According to HSE06 hybrid DFT, AlLaSrSiO6 [F-43m] has a theoretical direct band gap of 5.93 eV. At the r2SCAN meta-GGA level, a (001)-oriented surface of MgSrO2 [Pnma] (terminated by O over SrMg, from the bulk band edges) shows a CBM depth below vacuum of 1.79 eV. At the r2SCAN meta-GGA level, CrPrB4 [Pbam] shows a zz component of the Cr electric-field-gradient tensor in its principal axis system of 2.65 ×10²¹ V/m², an EFG asymmetry parameter η at the Cr site of 0.34, a magnitude of e²qQ/h at the Cr site of 9.61 MHz and a Cr NQR frequency ν_NQR (highest line) of 4.90 MHz. At the r2SCAN meta-GGA level, CeMn2Si2 [I4/mmm] shows a density of states at the Fermi energy of 0.81 per eV per atom. At the r2SCAN meta-GGA level, RhCrNb2 [P4/mmm] shows an EFG asymmetry parameter η at the Rh site of 0.00. At the r2SCAN meta-GGA level, NbTiZr2 [Fm-3m] shows a wavelength of the dip in R(λ) of 480 nm and a reflectance at the dip of 42 %. At the WC level, LaN [P6_3/mmc] (remark: doubtful: it includes the strain energy of another functional's geometry) shows an E − EWZ of 211.1 meV per atom. At the HSE06 with spin–orbit coupling level, InAs0.75Sb0.25/In0.0625Al0.9375Sb on Al0.75Ga0.25Sb(001) shows a conduction band offset of In0.0625Al0.9375Sb with respect to InAs0.75Sb0.25 of 1.382 eV, a valence band offset of InAs0.75Sb0.25 with respect to In0.0625Al0.9375Sb of 0.030 eV, a theoretical energy gap of InAs0.75Sb0.25 of 0.057 eV and a theoretical energy gap of In0.0625Al0.9375Sb of 1.469 eV. According to r²SCAN+rVV10, SnMnBaSe4 [Fdd2] has a bulk modulus of 32 GPa. At the HSE06 hybrid DFT level, Si(B) in cristobalite-type BPO4 [I-4] shows a (+1/−1) level relative to the valence band maximum of 6.62 eV, a (+1/−1) level's depth below the conduction band minimum of 2.89 eV, a (−1/−2) level relative to the valence band maximum of 8.36 eV, a (−1/−2) level's depth below the conduction band minimum of 1.16 eV, a (−2/−3) level relative to the valence band maximum of 9.05 eV and a (−2/−3) level's depth below the conduction band minimum of 0.46 eV. According to r2SCAN meta-GGA, EuB2F8 [C2/m] has an elastic stiffness C46 of -15.3 GPa. At the r²SCAN+U level, NiSeO4 [Cmcm] (evaluated at temperature T = 300 K) shows a cubic anharmonic force as a percentage of the harmonic force at classical thermal displacements of 14, a 100 × τ_4ph⁻¹/τ_total⁻¹ for heat-carrying modes of 4 and a tunnelling contribution as a percentage of thermal conductivity of 2. According to rVV10, 3R-MoS2 [R3m] (ε_[1-100] = -2%, uniaxial) has a cell volume per atom of 18.2 Å³ per atom. In the lab, unstrained MoS2 (R3m) shows a volume of 17.73 Å³/atom (diffraction). According to r2SCAN meta-GGA, Sr3ScIrO6 [R-3c] has a magnitude of e²qQ/h at the Sc site of 30.0 MHz, a Sc NQR frequency ν_NQR (highest line) of 6.43 MHz, a zz component of the O electric-field-gradient tensor in its principal axis system of 7.64 ×10²¹ V/m², an EFG asymmetry parameter η at the O site of 0.13, a magnitude of e²qQ/h at the O site of 4.73 MHz and an O NQR frequency ν_NQR (highest line) of 1.41 MHz. According to rev-vdW-DF2, La2OS2 [P4/nmm] (remark: doubtful: the gap is so narrow that the bands may be crossed or inverted) has a theoretical direct gap Eg,dir of 0.107 eV. At the r2SCAN meta-GGA level, Sr2Cu3AgGa4 [P-4m2] shows a Re(ε) at 633 nm of -17 and an imaginary part of the dielectric constant at a wavelength of 633 nm of 12. At the r²SCAN+U+rVV10 shifted to the HSE06 gap level, MnF4 [Cmce] shows a na(589 nm) of 1.84, a n (E ∥ b, λ = 589 nm) of 1.95 and a refractive index nc at 589 nm of 1.92. According to r2SCAN meta-GGA, Co3La [Pmmn] has an average atomic basin volume of lanthanum from Bader analysis of 23.8 Å³ and an average atomic basin volume of cobalt from Bader analysis of 16.1 Å³. According to r²SCAN+rVV10 with HSE06 band edges, v(S) in YPSe3S [P-1] (remark: further charges may be stable) has an unpaired-spin count for q = +1 of 1 and an unpaired-spin count for q = 0 of 0.00. At the r2SCAN meta-GGA level, Pt9MnGe2 [P4/mmm] shows a modulus of the Mn atomic spin moment with SO coupling of 4.18 μ_B. At the r²SCAN shifted to the HSE06 gap level, GaScLa2O6 [P2_1/c] shows an E_onset (direct absorption, α = 1/μm) of 6.34 eV, a theoretical excess of the optical onset over the energy gap of 0.19 eV, an E_onset (direct absorption, α = 10/μm) of 6.52 eV, a direct contribution to the absorption coefficient at 589 nm of 0.00 per μm and a theoretical maximum power conversion efficiency of a 0.5 μm thick solar cell from direct absorption of 0.0 %. At the r2SCAN meta-GGA level, substitutional La on the Ti site at the C49-TiSi2(021)/Si(110) interface (sheet concentration of 0.6×10¹⁴ atoms/cm²) (remark: an idealized interface; this method failed its lab check) shows an electron Schottky barrier height shift, doped minus undoped of -0.02 eV. According to MN15-L, Pt has a theoretical bandgap of 0.00 eV. When Pt (Fm-3m) is measured, the band gap is 0 eV (a metal, no gap). According to r2SCAN meta-GGA, Zn4AuPt3Ba2 [P-4m2] has a zz component of the Ba electric-field-gradient tensor in its principal axis system of 1.89 ×10²¹ V/m², an EFG asymmetry parameter η at the Ba site of 0.64, a magnitude of e²qQ/h at the Ba site of 10.8 MHz and a Ba NQR frequency ν_NQR (highest line) of 5.75 MHz. At the rSCAN level, LiAuBaGe2 [I-4m2] shows a density of states within about 0.2 eV of the Fermi energy of 0.402 states/eV per atom. According to r2SCAN meta-GGA, ScNaSi2O6 pyroxene (evaluated at temperature T = 300 K) has a cubic anharmonic force as a percentage of the harmonic force at classical thermal displacements of 14, a 100 × τ_4ph⁻¹/τ_total⁻¹ for heat-carrying modes of 12 and a tunnelling contribution as a percentage of thermal conductivity of 12. According to r2SCAN meta-GGA, HgLi3 [Fm-3m] has a mercury 5d occupation number per atom of 10 and a centre of gravity of the occupied Hg 5d states with respect to the Fermi energy of -7.53 eV. According to r²SCAN+U, NiAsO3 [R-3] has a bulk modulus of 64 GPa. At the r2SCAN meta-GGA level, ZnGeSb [P-3m1] shows a cell volume per atom of 26.8 Å³ per atom. At the HSE06 hybrid DFT level, v(Si)-O(C) in zinc-blende SiC (remark: shallow levels aren't counted) shows a most positive stable net charge of 1 e and a lowest stable q of -1 e. According to r2SCAN meta-GGA, AgGdGe [P-62m] has a zz component of the Gd electric-field-gradient tensor in its principal axis system of 7.26 ×10²¹ V/m², an EFG asymmetry parameter η at the Gd site of 0.43, a magnitude of e²qQ/h at the Gd site of 223 MHz, a Gd NQR frequency ν_NQR (highest line) of 115 MHz, a zz component of the Ag electric-field-gradient tensor in its principal axis system of -1.58 ×10²¹ V/m² and an EFG asymmetry parameter η at the Ag site of 0.34. According to r²SCAN with HSE06 band edges, an Er dopant on a Cu site in orthorhombic Cu$_{3}$PSe$_{2}$S$_{2}$ [Pmn2$_{1}$, orthorhombic] (crystallographic site 2a located at 0, 0.17, 0) (remark: further charges may be stable) has a zero-phonon line energy E_ZPL for capture of an electron by the defect with charge +1 of 0.79 eV, a Franck–Condon shift for electron capture at charge +1 of 0.26 eV, an avg. phonon energy (e⁻ capture at q = +1) of 21 meV, a lower bound on the Huang–Rhys factor S for electron capture in charge state +1 of 11.9, a configuration-coordinate crossing-point barrier for electron capture by the +1 charge state of 0.28 eV and a peak emission energy Eem for electron capture at charge +1 (if radiative) of 0.53 eV.